DFT results

vdW-DF3-opt2 predicts that iron(II) aluminate spinel has a spin magnetic moment of Fe of 3.13 μ_B. vdW-DF2 predicts that Fe2As in P4/nmm has a spin magnetic moment of Fe of 2.66 μ_B. In experiments on Fe2As (P4/nmm), the ordered moment is 1.28 μB (Cu2Sb type, for Fe, site M(I)). r2SCAN0 predicts that magnetoplumbite (lead hexaferrite) has a spin magnetic moment of Fe of 4.07 μ_B and a spin magnetic moment of O of 0.38 μ_B. B3LYP predicts that spinel iron orthogermanate has a spin magnetic moment of Fe of 3.48 μ_B. As measured, it has an ordered moment of 4.05 μB (for Fe, 1.8 K, neutron powder diffraction).